First-principles data

DFT-PBE run on GaPO4 (space group P21/c) finished: crystallographic density Dx = 5.15 g/cm³, E_compound − E_competing phases = 365 meV atom⁻¹, crystal binding energy relative to isolated atoms = 4.84 eV atom⁻¹ [experiment: GaPO4 (trigonal (quartz form), P3121): density = 3.54 g/cm³ (X-ray density)]
DFT-r2SCAN run on Rb2HgO2 (space group I4/mmm) finished: volume per atom = 24.4 Å3/atom [experiment: volume = 24.20 Å³/atom (diffraction)]